DFT results

According to r2SCAN, monoclinic GaNSr₂Zn in #11 has an energy above hull (E_hull) of 84 meV atom⁻¹, an E_coh per atom of 3.06 eV/atom, a total density of states (TDOS) at EF of 0.26 per eV per atom, a bare linear specific-heat coefficient γb of 3.10 mJ/(mol K²) and a density ρ of 4.51 g/cc.
According to r2SCAN, tetragonal Ca₂PdSi₂ in #127 has an energy above hull (E_hull) of 94 meV atom⁻¹, an E_coh per atom of 4.17 eV/atom, a total density of states (TDOS) at EF of 0.22 per eV per atom, a bare linear specific-heat coefficient γb of 2.60 mJ/(mol K²) and a density ρ of 3.98 g/cc.
According to PBEsol+DMFT at 600 K with a fixed double counting, monoclinic B₄CoFe₃ in #6 has a magnetic-ion share of the DMFT DOS at the gap edge where that share is smaller (0 if gapless or if a wide band sets the gap) of 0.00 % and an electronic heat capacity coefficient by DMFT of 63.2 mJ/(mol K²).
According to r2SCAN+DMFT at 600 K with a fixed double counting, cubic Co₃Hf₂In₂Ir in #224 (double counting: fixed, bands: r2scan, kelvin: 600) has a magnetic-ion share of the DMFT DOS at the gap edge where that share is smaller (0 if gapless or if a wide band sets the gap) of 0.00 % and an electronic heat capacity coefficient by DMFT of 48 mJ/(mol K²).
At the r2SCAN level, monoclinic BNbNi in #12 shows an energy above hull (E_hull) of 26 meV atom⁻¹, an E_coh per atom of 6.35 eV/atom, a total density of states (TDOS) at EF of 0.40 per eV per atom, a bare linear specific-heat coefficient γb of 2.82 mJ/(mol K²) and a density ρ of 8.18 g/cc.
At the PBEsol+DMFT level, trigonal NbW₅ in #164 shows a γel of 5.520 mJ/(mol K²).
According to r2SCAN, orthorhombic Zn₃Zr₂ in #43 has an energy above hull (E_hull) of 63 meV atom⁻¹, an E_coh per atom of 3.45 eV/atom, a total density of states (TDOS) at EF of 0.63 per eV per atom, a bare linear specific-heat coefficient γb of 7.45 mJ/(mol K²) and a density ρ of 7.11 g/cc.
At the PBEsol+DMFT level, FeRuP2 in C2 shows a γel of 6.568 mJ/(mol K²).
At the r2SCAN, harmonic, at constant volume level, PrMo2Si2C in P4/mmm (at: M) shows a molar heat capacity at constant volume at 298 K (harmonic, r²SCAN) of 127.8 J/(mol K).
At the r2SCAN level, hexagonal In₃O₄P in #173 shows a lattice vibrational entropy at 50 K of 46.4 J/(mol K), a lattice vibrational entropy at 100 K of 106.4 J/(mol K), a lattice vibrational entropy at 200 K of 188.8 J/(mol K), a lattice vibrational entropy at 298 K of 247.2 J/(mol K), a lattice vibrational entropy at 600 K of 366.4 J/(mol K) and a lattice vibrational entropy at 1000 K of 462.4 J/(mol K).
According to r2SCAN+U, Fe-langasite Fe₃O₁₄SbSi₂Sr₃ has a lattice vibrational entropy at 50 K of 41 J/(mol K), a lattice vibrational entropy at 100 K of 136 J/(mol K), a lattice vibrational entropy at 200 K of 320 J/(mol K), a lattice vibrational entropy at 298 K of 472 J/(mol K), a lattice vibrational entropy at 600 K of 805 J/(mol K) and a lattice vibrational entropy at 1000 K of 1079 J/(mol K).
At the r2SCAN level, Ag6AuBi in P4/mmm shows an energy above hull (E_hull) of 62 meV atom⁻¹, an E_coh per atom of 2.84 eV/atom, a total density of states (TDOS) at EF of 0.27 per eV per atom, a bare linear specific-heat coefficient γb of 5.04 mJ/(mol K²), a density ρ of 11.58 g/cc and a ΔEf with SOC of 0.045 eV/atom.
At the PBEsol+DMFT level, dhcp Pd in #194 shows a γel of 7.619 mJ/(mol K²). As measured, Pd (Fm-3m) has a Sommerfeld coefficient of 9.45 mJ/(mol K²).
According to r2SCAN+rVV10, orthorhombic AsBa₄OTe in #63 has an energy above hull (E_hull) of 81 meV atom⁻¹, an E_coh per atom of 4.32 eV/atom, a total density of states (TDOS) at EF of 0.58 per eV per atom, a bare linear specific-heat coefficient γb of 9.66 mJ/(mol K²), a density ρ of 5.37 g/cc and a ΔEf with SOC of -1.848 eV/atom.
At the r2SCAN level, AlVO4 in P-1 shows an isochoric heat capacity CV at T = 50 K of 9.0 J/(mol K), an isochoric heat capacity CV at T = 100 K of 33.6 J/(mol K), an isochoric heat capacity CV at T = 200 K of 76.2 J/(mol K), an isochoric heat capacity CV at T = 298 K of 101.4 J/(mol K), an isochoric heat capacity CV at T = 600 K of 132.6 J/(mol K) and an isochoric heat capacity CV at T = 1000 K of 142.8 J/(mol K).
At the r2SCAN+rVV10, harmonic, at constant volume level, pyrite-type PtSb2 in Pa-3 (element: Sb) shows a molar heat capacity at constant volume at 298 K (harmonic, r²SCAN) of 71.7 J/(mol K). In the lab, it shows a heat capacity of 68.6 J/(mol K) (298.15 K).
According to PET-OMAD-S (machine-learned potential), tetragonal AsGaO₄ in #82 has a lowest Γ-point phonon frequency excluding acoustic modes (imaginary reported as negative) of 142.8 cm⁻¹, a coefficient of linear expansion at 300 K averaged over the three principal axes of 4.061 ppm/K, a Grüneisen constant γ at 300 K of 0.157, a heat capacity at constant pressure (300 K) of 107.94 J/(mol K) and an absolute entropy at 298.15 K of 124.32 J/(mol K). When AsGaO4 (P3121) is measured, the heat capacity is 118.26 J/(mol K) (298 K).
According to PBEsol+DMFT, CoCN2 in P63/mmc (-3% biaxial strain in the (0001) plane) has a γel of 4.748 mJ/(mol K²).
According to PBEsol+DMFT, hexagonal AlC₃Cr₂Ta₂ in #194 ((0001) in-plane biaxial strain of +0.5%) has a γel of 19.680 mJ/(mol K²).
According to LDA, cubic S₂Zr in #227 has a coefficient of linear expansion at 300 K averaged over the three principal axes of 9.848 ppm/K, a Grüneisen constant γ at 300 K of 0.776, a heat capacity at constant pressure (300 K) of 67.95 J/(mol K) and an absolute entropy at 298.15 K of 84.27 J/(mol K). Experimentally, S2Zr (P-3m1) has a linear thermal expansion coefficient of 11.7 10⁻⁶/K (300 to 1273 K), a heat capacity of 68.8 J/(mol K) (298 K) and a standard entropy of 18.7 cal/(mol K) (298 K).
At the r2SCAN level, Fe2Pd4Pt3 in C2/m shows an energy above hull (E_hull) of 35 meV atom⁻¹, an E_coh per atom of 4.94 eV/atom, a total density of states (TDOS) at EF of 0.79 per eV per atom, a bare linear specific-heat coefficient γb of 16.65 mJ/(mol K²), a density ρ of 14.2 g/cc and a ΔEf with SOC of -0.176 eV/atom.
According to PBEsol+DMFT, hexagonal OSc₂Ti in #194 ((0001) biaxial strain, ε∥ = +2%, ε⊥ = 0) has a γel of 9.864 mJ/(mol K²).
At the r2SCAN, harmonic level, SiC in Pm-3n shows an edge wavenumber ratio ν_high/ν_low for the first gap in the r2SCAN lattice vibration spectrum (1 in the absence of a gap) of 1.04, a r2SCAN ZPE of 107.8 meV atom⁻¹ and a S_vib(298 K, r2SCAN) of 18.6 J/(mol K). As measured, SiC (phase not stated) has a standard entropy of 16.61 J/(mol K) (298.15 K).
At the r2SCAN level, rhombohedral Rh₄Sc₃Y in #166 shows an energy above hull (E_hull) of 26 meV atom⁻¹, an E_coh per atom of 5.74 eV/atom, a total density of states (TDOS) at EF of 0.32 per eV per atom, a bare linear specific-heat coefficient γb of 6.00 mJ/(mol K²) and a density ρ of 7.58 g/cc.